Computed values

| Compound | Symmetry | Case | Method | Remark | Result | observed |
|---|---|---|---|---|---|---|
| ordered Rb0.5K0.5Br | R-3m | - | HSE06 | - | V/N 39.7 Å³/atom | - |
| HfNi2Al5 | I4/mmm | -4.5% biaxial strain in the (001) plane | CHGNet 0.3.0 (machine-learned potential) | - | V/N 14.3 Å³/atom | - |
| Cd5ZnS4Se2 | P3m1 | - | PET-OMAD-S+D3(BJ) (machine-learned potential) | - | wavenumber of the lowest-lying optical phonon at the Brillouin zone centre (negative if imaginary) 21.93 cm^-1; Tr(κL)/3 at 300 K 3.164 W/(m K); in-plane (⊥ c) lattice thermal conductivity at 300 K 3.389 W/(m K); lattice contribution to the c-axis thermal conductivity at 300 K 2.713 W/(m K); mean κ_lat of the monoisotopic crystal at T = 300 K 3.231 W/(m K) | - |
| Zr2Pt2Cu2InAl | P-4m2 | - | r²SCAN | - | unscreened free-carrier plasma energy ħω_p 2.92 eV; smallest principal Drude plasma energy ħω_p 2.83 eV; lowest bulk plasmon energy 14.18 eV; percentage of solar radiation absorbed by an opaque slab 49 %; fraction of daylight transmitted by a 10-nm-thick film 30 %; width of the photon-energy range with hyperbolic dispersion 0.00 eV | - |
| Pd4Cu3In intermetallic | I4/mmm | - | r²SCAN | - | mean imaginary dielectric constant ε₂ due to interband transitions at wavelengths of 800 to 2500 nm 28 | - |
| Ca2NiAl3 intermetallic | R-3m | - | r²SCAN | - | reflectivity (450 nm) 58 %; reflectivity (550 nm) 61 %; reflectivity (633 nm) 58 %; reflectivity (650 nm) 59 % | - |
| Ba2PdZn3Ga4 intermetallic | P-4m2 | - | r²SCAN | - | optical dielectric constant (real part, 633 nm) -8.6; imaginary dielectric function ε2(633 nm) 16 | - |
| gallium arsenide GaAs | - | (O_As–Be_Ga) defect complex | HSE06 | the host may rearrange around Be_Ga–O_As(-2) | metastable E(-/2-) - E_VBM 1.00 eV; metastable E_CBM - E(-/2-) 0.35 eV | - |
| Sn3B3O7F | Pna21 | - | r²SCAN | - | elastic constant C11 46.1 GPa; elastic constant C12 17.4 GPa; elastic constant C13 17.8 GPa; elastic constant C22 72.4 GPa; elastic constant C23 5.9 GPa; elastic constant C33 43.0 GPa | - |
| PNF2 | Cmc21 | N_F defect, under the most favorable growth conditions for the defect | r²SCAN+rVV10 with HSE06 band edges | - | formation energy (EF = Eg/2) 4.25 eV | - |
| CaCu5-type ThIr5(0001)/cubic SrN2O6(111) | - | - | r²SCAN+rVV10 | this method failed a lab check: work of separation | work of separation 0.73 J/m² | - |
| yttrium tin selenide YSnSe | P4/nmm | - | r²SCAN+rVV10 | metallic, and in good metals electrons carry most of the heat | Pugh's ratio B/G 1.80; longitudinal sound velocity 4.49 km s⁻¹; transverse elastic wave velocity vt 2.54 km s⁻¹; average elastic wave velocity vm 2.82 km s⁻¹; Debye characteristic temperature 287 K; lower limit of lattice thermal conductivity 0.62 W/(m K) | - |
| ordered Ba0.5Sr0.5F | R-3m | (11-20) surface plane, slab thickness = 6.6 Å | PBEsol | - | specific surface energy 0.40 J/m² | - |
| Sr2BN2F | Pnma | - | r²SCAN | - | static relative permittivity 9.8 | - |
| Cu3VTe3S | R3m | - | r²SCAN | - | highest polar LO phonon frequency 425 cm^-1 | - |
| zinc-blende AlAs | F-43m | - | r²SCAN | - | lattice contribution to the thermal conductivity along a at 300 K (Boltzmann transport, r2SCAN functional) 102.14 W/(m K); BTE-calculated b-direction phonon thermal conductivity κph at 300 K in r2SCAN 102.14 W/(m K); lattice contribution to the c-axis thermal conductivity at 300 K from Boltzmann transport theory at the r2SCAN level 102.14 W/(m K); phonon MFP at 50% of cumulative κL at 300 K from the Boltzmann transport equation with r2SCAN 413.7 nm; r2SCAN-BTE orientationally averaged lattice thermal conductivity at 300 K in the isotopically pure limit 102.14 W/(m K); 4-phonon to total scattering rate ratio for heat-carrying modes (phonon BTE, r2SCAN, 300 K) 17.8 % | thermal conductivity 84 W/(m K) (bulk, approximate value), thermal conductivity 98 W/(m K) (300 K) |